Simulation summary

r2SCAN meta-GGA predicts that CoFe₃Mn₄Ni₄Pd₄ (No. 10) (remark: doubtful: it includes the strain energy of another functional's geometry) has a ΔE_mix vs. R3̄m CoPdMnNi and R3̄m FePdMnNi of -48.56 meV/atom.
r2SCAN+rVV10 gives BiFrZn (No. 187) a real relative permittivity (n² − k²) at 633 nm of 13 and an Im(ε) at 633 nm of 10.
MACE-MPA-0 (machine-learned potential) predicts that YW2B6 (P6/mmm) has a K0 of 235 GPa.
HSEsol predicts that Ca5Pb2HgBr16 (Cm) has an atomic volume of 34.5 Å3/atom.
r2SCAN meta-GGA predicts that Mn₂Mo (No. 12) (remark: doubtful) has a mean Mn-site bond distance (CN = 14) of 2.819 Å.
r2SCAN+rVV10 gives C₁₂H₉Br₂NO₂S (No. 2) a second-order elastic constant C11 of 19.6 GPa, a second-order elastic constant C12 of 6.2 GPa, a second-order elastic constant C13 of 4.8 GPa, a second-order elastic constant C22 of 21.4 GPa, a second-order elastic constant C23 of 8.4 GPa and a second-order elastic constant C33 of 23.3 GPa.
r2SCAN+rVV10 gives AgCuInGaTe4 (I-4) a mean on-site force constant Φii of Ag of 56 N/m, a mean on-site force constant Φii of Cu of 66 N/m, a mean on-site force constant Φii of In of 112 N/m, a mean on-site force constant Φii of Ga of 124 N/m and a mean on-site force constant Φii of Te of 121 N/m.
HSE06 hybrid DFT gives Ge₂Pb₂SSeTe₂ (No. 6) (remark: doubtful: the cells may differ in a second way, such as a distortion that only some of them made, so their differences needn't come from the stated change) a calculated minimum direct band gap of 1.485 eV.
r2SCAN meta-GGA predicts that Mg₂NSc₆ (No. 225) has a formation energy from the elements of -0.48 eV per atom.
r2SCAN+rVV10 gives Fe₂ILa₂ (No. 194) a free-carrier plasma frequency of 1.96 eV, an RMS Fermi velocity of 3.36 ×10⁵ m/s, a resistivity–mean free path product (ρλ) of 44.4 ×10⁻¹⁶ Ω m², a smallest principal plasma frequency of 0.34 eV, a largest intraband plasma frequency of 2.39 eV and a ρλ along the most favorable axis of 30.1 ×10⁻¹⁶ Ω m².
r2SCAN meta-GGA gives Au₂InSb (No. 166) a shortest Au–In bond length of 2.84 Å and a shortest Au–Sb bond length of 2.85 Å.
r2SCAN meta-GGA predicts that CoMgNRh₂ (No. 123) has a formation energy from the elements of -0.17 eV per atom.
r2SCAN+SOC gives LiAlB14 (Imma) an intrinsic a-axis conductivity normalised by the relaxation time τ at 900 K of 0.0014 ×10¹⁸ per Ω m s, an intrinsic σ/τ along b at 900 K of 0.0013 ×10¹⁸ per Ω m s and a ratio of c-axis electrical conductivity to relaxation time at 900 K without doping of 0.00066 ×10¹⁸ per Ω m s.
B1WC predicts that AlGa₃N₄ (No. 121) (under uniaxial strain of -4.5% in the [001] direction, other dimensions fixed) has a calculated minimum direct band gap of 3.781 eV. As measured, AlGa3N4 (alloy, P63mc) has a band gap of 3.95 eV (film, 106 nm, 300 K, spectroscopic ellipsometry).
r2SCAN+rVV10 predicts that the (001) surface of NiAu2Sn4 (C2/m) (11.5 Å film) has a work function of 4.61 eV.
r2SCAN meta-GGA predicts that the (001) surface plane of SmAlO₃ (samarium monoaluminate) (No. 62) has a surface energy σ of 1.81 J/m2.